C1 N3 V4 [P2/m, no. 10] | HSE06 | volume per atom 8.4 Å³ per atom
As2 Ca1 Sr1 [P-62m, no. 189], p-type carriers | r²SCAN with spin–orbit coupling (remark: The undoped crystal's own electrons and holes change the coefficient by 10 μV/K or more up to 10¹⁸ per cm³ at 300 K, up to 10¹⁹ at 600 K and up to 10²⁰ at 900 K, and the second set's often at heavier doping and lower temperature too. Those values, of which some even have their sign reversed, hang on the gap, and on giving electrons and holes the same relaxation time. r2SCAN usually makes a gap too narrow. HSE06 gives these bands a gap of 0.57 eV) | (S²σ/τ)_max at room temperature subject to abs(S) ≥ 100 μV/K 3.1 ×10¹⁰ W/(m K² s) | (S²σ/τ)_max at T = 600 K subject to abs(S) ≥ 100 μV/K 13 ×10¹⁰ W/(m K² s)
K2Pt(PO4)2 [P-3] | r2SCAN | n(O 2p) per atom summed over filled states 5.0 | VBM-referenced center of mass of the occupied O 2p partial DOS -3.38 eV
MnCrSe4 [P2/m] | r²SCAN+rVV10 | 44 component of the elastic stiffness tensor in Voigt notation 36.5 GPa | 55 component of the elastic stiffness tensor in Voigt notation 13.7 GPa | 66 component of the elastic stiffness tensor in Voigt notation 13.2 GPa | 15 component of the elastic stiffness tensor in Voigt notation 0.2 GPa | 25 component of the elastic stiffness tensor in Voigt notation -6.4 GPa | 35 component of the elastic stiffness tensor in Voigt notation 6.7 GPa
Au3 Ta2 [I4/mmm, no. 139] | PBEsol | volume per atom 17.0 Å³ per atom
F6 Pb1 Zn1 [R-3, no. 148] | PBEsol | min. optical phonon freq. at Γ (imag. as negative) -138.8 cm-1
CaH4C4O6 [C222_1, no. 20] | r2SCAN | 44 component of the elastic stiffness tensor in Voigt notation 27.6 GPa | 55 component of the elastic stiffness tensor in Voigt notation 11.6 GPa | 66 component of the elastic stiffness tensor in Voigt notation 15.3 GPa
Al2 Ga1 Ir2 La2 [C2/m, no. 12] | r2SCAN | transverse elastic wave velocity in the polycrystal 2.191 km s⁻¹ | Debye temperature from elastic constants 265.3 K
Cd3 Mg1 Te4 [Amm2, no. 38], Li_Mg, optimal growth conditions for forming the defect | r²SCAN+rVV10 with HSE06 band edges | formation energy at the VBM for charge state +1 1.31 eV | formation energy at the VBM for charge state 0 1.09 eV | formation energy at the VBM for charge state -1 1.16 eV
F7 Ge1 Yb1 [P2_1, no. 4] | r2SCAN | J_s 0.10 T
Cd1 O3 Ti1 [Pnma, no. 62] | r²SCANh | theoretical band gap 3.48 eV [experiment: band gap = 2.8 eV (powder, diffuse reflectance)]
F6 Mg1 Sn1 V1 [P-31c, no. 163] | r²SCAN+U | Curie point T_c 0.48 K | molecular-field ordering temperature 0.59 K | θ_CW 0.59 K | spin wave (SW) bandwidth W_SW 0.19 meV | spin stiffness D 1.0 meV Å² | exchange stiffness coefficient 0.01 pJ/m
TlBiS2 [R-3m], Sn on Bi's site | r²SCAN+rVV10 with HSE06 band edges | ZPL of the conduction-band-to-defect transition (initial charge state 0) 0.46 eV | Franck–Condon relaxation energy on electron trapping by the 0 charge state 0.42 eV | average phonon energy ⟨ħω⟩ for electron trapping at a defect of charge 0 24 meV | lower limit on the Huang–Rhys factor for electron capture by a center of charge 0 17.4 | classical NMP barrier (e⁻ capture, initial charge state 0) 0.00 eV
Be1 F4 H5 Li1 N2 [Pna2_1, no. 33] | r2SCAN | n (E ∥ a) 1.414 | refractive index for polarisation parallel to the b-axis 1.424 | n_c 1.427 [experiment: refractive index = 1.4101 (single crystal, at 468 nm, middle principal value)]
C8H9NO2 [P21/c] | r²SCAN+rVV10 | energy separation ΔE to the next valence band 0.00 eV
Co3 N1 Pt1 [Pm-3m, no. 221], +2% biaxial strain parallel to (001), zero out-of-plane strain | r2SCAN | min. optical phonon freq. at Γ (imag. as negative) 120.9 cm-1
As2 Ga3 In2 Sb3 [R3m, no. 160], (10-10) plane strained biaxially by +1% | PET-OMAD-S (machine-learned potential) | ΔE vs. the undeformed cell 1.576 meV per atom | mean biaxial stress (tension positive) 0.895 GPa
Ba1 Br8 Cd1 Sr2 [P2/m, no. 10] | r²SCAN+rVV10 | effective mass of holes at an angle of 17° to [101] 3.5 m0 | effective mass of holes in the b direction 16 m0 | effective mass of holes at an angle of 18° to [10−1] 16 m0
Pnma Ca2GeO4(100) on P42/mnm TiO2(101) | r²SCAN+rVV10 | ideal work of separation 0.823 J m⁻² | d_min (film–substrate) 1.93 Å | interface dipole potential step ΔV -2.36 eV
InGa2As3 [Cc], As on Ga's site, site 4a at 0.0 0.42 -0.0, in the growth that favours it most | r²SCAN+rVV10 with HSE06 band edges | defect formation energy E^f for a mid-gap Fermi level 1.48 eV
MoTeS on PtS2 | r²SCAN+rVV10 with HSE06 band edges (remark: this method failed a lab check: barrier for holes) | valence band step from MoTeS to PtS2 -0.684 eV
Pt2AgCu2 [I4mm], on the lattice of Co2AgCu2 | PBEsol | average DOS within approximately ±0.2 eV of the Fermi level 0.646 states/eV per atom
Al(100)/La2Si2O7(100) junction | r²SCAN+rVV10 | d_min (film–substrate) 1.79 Å | interface dipole potential step ΔV 1.09 eV
Cs3Y3ZrSe8 [R-3m] | r²SCAN+rVV10 shifted to the HSE06 gap | RI (long-wavelength limit) 2.33 | high-frequency dielectric constant 5.44 | optical constant n at 589 nm 2.55 | birefringence Δn at long wavelengths 0.133 | optical anisotropy Δn (589 nm) 0.230 | direct-transition absorption onset at α = 1 × 10⁴ cm⁻¹ 2.45 eV